Task: estimate the PET-OMat-S (machine-learned potential) result for LiGaTe2 (P3m1) (remark: without LO-TO splitting).
Answer: top zone-centre optical mode 319 cm⁻¹
Measurements on LiGaTe2 (I-42d) find a highest zone-centre phonon of 340 cm⁻¹ (Raman and infrared spectra).

Q: What does MACE-MPA-0 (machine-learned potential) give for SnHg4Se5 (I-4) (on the lattice of SnCd4Se5) (remark: without LO-TO splitting)?
A: The top zone-centre optical mode is 148 cm⁻¹.

Q: What does PBEsol give for Nb4W (I4/m) (remark: without LO-TO splitting)?
A: The top zone-centre optical mode is 226 cm⁻¹.

Q: What does MACE-MPA-0 (machine-learned potential) give for CaCu2Sn2 (C2/m) (-1% uniaxial strain along [001]) (remark: without LO-TO splitting)?
A: The top zone-centre optical mode is 198 cm⁻¹.

Task: estimate the optPBE-vdW result for MnAl (Pm-3m) (+0.8% biaxial strain in the (110) plane) (remark: without LO-TO splitting).
Answer: top zone-centre optical mode 331 cm⁻¹

Q: What does SevenNet-l3i5+D3(BJ) (machine-learned potential) give for GeCl4 (I-42m) (remark: without LO-TO splitting)?
A: The top zone-centre optical mode is 410 cm⁻¹.

Q: What does r2SCAN+rVV10 give for C12H24CaCl2N6O7 (C2) (remark: without LO-TO splitting)?
A: The top zone-centre optical mode is 3688 cm⁻¹.

Task: estimate the MACE-MPA-0 (machine-learned potential) result for Rh4GaAlSn2 (Pmmm) (remark: without LO-TO splitting).
Answer: top zone-centre optical mode 258 cm⁻¹

Q: What does r2SCAN+rVV10 give for HfZrS6 (Pm) (remark: without LO-TO splitting)?
A: The top zone-centre optical mode is 536 cm⁻¹.

Q: What does r2SCAN+D4 give for BaLuO6Br (P312) (on the lattice of BaLuO6I) (remark: without LO-TO splitting)?
A: The top zone-centre optical mode is 608 cm⁻¹.

Q: What does r2SCAN give for CaCrMnP2 (I-4m2) (-3% biaxial strain in the (100) plane) (remark: doubtful; without LO-TO splitting)?
A: The top zone-centre optical mode is 401 cm⁻¹.

Task: estimate the HSE06 result for ZnAl2SiP4 (I-42m) (on the lattice of ZnGa2SiP4) (remark: without LO-TO splitting).
Answer: top zone-centre optical mode 490 cm⁻¹

Task: estimate the r2SCAN result for Ag2ZnSiO4 (Pc) (-0.5% uniaxial strain along [001]) (remark: without LO-TO splitting).
Answer: top zone-centre optical mode 931 cm⁻¹

Q: What does r2SCAN+D3(BJ) give for α-Bi2SeO5 (remark: without LO-TO splitting)?
A: The top zone-centre optical mode is 819 cm⁻¹.

Q: What does HSE06 give for ZnHgS2 (Pmn21) (-0.75% biaxial strain in the (001) plane) (remark: without LO-TO splitting)?
A: The top zone-centre optical mode is 331 cm⁻¹.

Q: What does PBEsol give for Cu3PS4 (Pmn21) (-1.5% biaxial strain in the (010) plane) (remark: without LO-TO splitting)?
A: The top zone-centre optical mode is 502 cm⁻¹.
Measurements on unstrained Cu3PS4 (Pmn21) find a highest zone-centre phonon of 539 cm⁻¹ (298 K, A' mode, IR and Raman).

Q: What does r2SCAN+U give for Cs5CdNi4F15 (P63/mmc) (remark: without LO-TO splitting)?
A: The top zone-centre optical mode is 486 cm⁻¹.

Q: What does r2SCAN give for VW2 (I4/mmm) (+1.5% shear strain between [001] and [110]) (remark: without LO-TO splitting)?
A: The top zone-centre optical mode is 313 cm⁻¹.

Q: What does MACE-MPA-0+D3(BJ) (machine-learned potential) give for Sb4S3Te3 (P2/m) (remark: without LO-TO splitting)?
A: The top zone-centre optical mode is 236 cm⁻¹.

Q: What does PBEsol give for MoSi5C6 (P3m1) (remark: without LO-TO splitting)?
A: The top zone-centre optical mode is 884 cm⁻¹.

Q: What does PBEsol give for Ga4P2AsSb (P-42m) (remark: without LO-TO splitting)?
A: The top zone-centre optical mode is 331 cm⁻¹.

Task: estimate the r2SCAN result for Li3Sc3ZrSe8 (R-3m) (remark: without LO-TO splitting).
Answer: top zone-centre optical mode 323 cm⁻¹

Task: estimate the MACE-MPA-0 (machine-learned potential) result for Zr4TiN5 (I4/m) (remark: without LO-TO splitting).
Answer: top zone-centre optical mode 496 cm⁻¹

Q: What does r2SCAN give for Mg6TiO8 (Fm-3m) (-1% uniaxial strain along [001]) (remark: without LO-TO splitting)?
A: The top zone-centre optical mode is 673 cm⁻¹.

Task: estimate the r2SCAN result for Sr6S5Se (C2/m) (+1.5% biaxial strain in the (001) plane) (remark: without LO-TO splitting).
Answer: top zone-centre optical mode 234 cm⁻¹

Task: estimate the r2SCAN+rVV10 result for TiP2S6 (R3) (remark: without LO-TO splitting).
Answer: top zone-centre optical mode 583 cm⁻¹

Task: estimate the r2SCAN+rVV10 result for Pt2SnO6 (C2/m) (remark: without LO-TO splitting).
Answer: top zone-centre optical mode 606 cm⁻¹

Q: What does PBEsol give for AlRhH6 (R-3m) (remark: without LO-TO splitting)?
A: The top zone-centre optical mode is 1962 cm⁻¹.

Q: What does PET-OMAD-S (machine-learned potential) give for orthorhombic SrCuO2 (remark: without LO-TO splitting)?
A: The top zone-centre optical mode is 570 cm⁻¹.
As measured, it has a highest zone-centre phonon of 580 cm⁻¹ (single crystal, polarized far-infrared reflectivity fit).

Q: What does PBEsol give for Sr4GeTeI2 (P2/m) (remark: without LO-TO splitting)?
A: The top zone-centre optical mode is 162 cm⁻¹.

Q: What does PBEsol give for HfNbCu (P4/nmm) (on the lattice of HfMoCu) (remark: without LO-TO splitting)?
A: The top zone-centre optical mode is 247 cm⁻¹.

Q: What does PBEsol give for HfAuSi2 (P4/nmm) (remark: without LO-TO splitting)?
A: The top zone-centre optical mode is 301 cm⁻¹.